Formula, Space group, System, Method, Remark, Result, observed
NiVO4, No. 74, biaxially strained by -1.2% in the (001) plane, PBEsol, -, net magnetic moment μ 0.00 μB per atom, -
BiSbTe2S, No. 160, -, HSE06 + spin-orbit coupling, -, relaxation-time-normalized electrical conductivity of the undoped crystal parallel to the a axis at 900 K 2.2 ×10¹⁸ per Ω m s; intrinsic c-axis conductivity normalised by the relaxation time τ at 900 K 0.62 ×10¹⁸ per Ω m s, -
V2Ir9Zn, No. 123, -, r2SCAN, -, first-neighbor distance r(V–Ir) 2.60 Å; nearest-neighbour spacing d(Ir–Ir) 2.67 Å; first-neighbor distance r(Ir–Zn) 2.70 Å, -
tetragonal SrTiO3, I4/mcm, -, PBEsol, -, minimum optical phonon frequency ω_min at the Γ point (imaginary modes negative) -66.66 cm^-1; average ε∞ 6.325; zero-frequency electronic refractive index (directional average) 2.515; optical birefringence (extraordinary minus ordinary) 0.006, "SrTiO3 (cubic perovskite, Pm-3m): electronic permittivity = 5.1 (single crystal, ellipsometry); SrTiO3 (cubic, Pm-3m): refractive index = 2.409 (at 589 nm, synthetic); SrTiO3 (phase not stated): size of the birefringence = 0.0024 (single crystal, fully 18O-substituted, approximate low-temperature maximum, under 1.40 kV/cm along [110], rotating analyzer)"
CaLaPdGa, No. 38, -, r2SCAN, -, first-neighbor distance r(Pd–Ga) 2.70 Å; first-neighbor distance r(Ca–Ga) 3.10 Å; first-neighbor distance r(La–Pd) 3.12 Å, -
EuTl3, No. 221, -, r2SCAN, -, plasma frequency ωp 6.15 eV; root-mean-square Fermi velocity 7.87 ×10⁵ m/s; ρ0λ product 10.9 ×10⁻¹⁶ Ω m², -
MoAl3, No. 12, -, r2SCAN, -, αs (opaque sample) 50 %; T_lum (film thickness 10 nm) 18 %; width of the hyperbolic region 0.00 eV; average interband ε₂ between 800 and 2500 nm 12, -
Mg5Al6O14, No. 1, -, r2SCAN, -, ΔHf -3.14 eV atom⁻¹, -
LaPt6B2, No. 191, -, r2SCAN, -, "CIE 1976 lightness 76; CIE 1976 a* coordinate -2; b* -5; CIE 1976 a,b chroma 5", -
CaWO4, I41/amd, "(100) surface, 11.0 Å film", HSE06, -, average nearest-neighbor distance 1.863 Å; distance between the top and bottom atomic planes of the slab 9.999 Å; shortest interatomic distance 1.743 Å, -
SrMnCr2O8, No. 164, -, r2SCAN+U, -, Vzz(Sr) -11.0 ×10²¹ V/m²; Sr-site field-gradient asymmetry parameter 0.00; unsigned quadrupole coupling constant (QCC) of Sr 81.4 MHz; highest zero-field quadrupole resonance frequency of the Sr nuclei 13.6 MHz; Vzz(Mn) -2.30 ×10²¹ V/m²; Mn-site field-gradient asymmetry parameter 0.00, -
Cs2ZrCl4Br2, C2/m, "(001) surface, 12.2 Å film", TM, doubtful: it includes the strain energy of another functional's geometry, γ_surf 0.07 J m⁻², -